K2Ba2Te3 (space group P4/nmm) was studied in r²SCAN+rVV10, where its volume equals 41.5 Å³ per atom.
Sb4TeSe5 (space group Cm) was studied in HSE06+D3(BJ), where its volume equals 26.3 Å³ per atom.
Within r²SCAN, La2RuAl (space group P63cm) is found to have a volume of 24.5 Å³ per atom.
Within r²SCAN, Fe22GaB6 (space group F-43m) is found to have a volume of 10.5 Å³ per atom.
LaCmO2Br2 (space group P4mm) was studied in r²SCAN+rVV10, where its volume equals 20.6 Å³ per atom.
Ba3Mg3Pd3Zn2Cd (space group Cm) was studied in r²SCAN, where its volume equals 27.1 Å³ per atom.
Y2Pd2PBiO2 (space group P4mm) was studied in PBEsol, where its volume equals 18.1 Å³ per atom.
Within PET-MAD-S 1.6+D3(BJ) (machine-learned potential), C6H6N2O4S (space group Cc) (at 4.5 GPa) is found to have a volume of 8.5 Å³ per atom. When C6H6N2O4S (Cc) at ambient pressure is measured, the volume is 10.65 Å³/atom (291 K, diffraction).